Computed values

Se2Br (space group #12) was studied in r²SCAN+D4 (remark: doubtful: it includes the strain energy of another functional's geometry), where its formation energy per atom equals -0.13 eV/atom. LaAu3Si2 (space group C2/m) was studied in r²SCAN, where its formation energy per atom equals -0.56 eV/atom. Measurements on SnCl2 (Pnma) find a formation enthalpy of -1.123 eV/atom (298 K, tabulated standard enthalpy of formation). cotunnite-type SnCl2 (space group Pnma) was studied in HSE, where its formation energy per atom equals -1.03 eV/atom. SmAu3Al7 (space group #167) was studied in r²SCAN, where its formation energy per atom equals -0.57 eV/atom. Within r²SCAN+rVV10, AgCrO3F (space group #12) is found to have a formation energy per atom of -1.57 eV/atom. In the lab, Cu3Sn (ε) shows a formation enthalpy of -30 kJ/mol. Within r²SCAN+SOC, Cu3Sn (space group #194) is found to have a formation energy per atom of 0.03 eV/atom.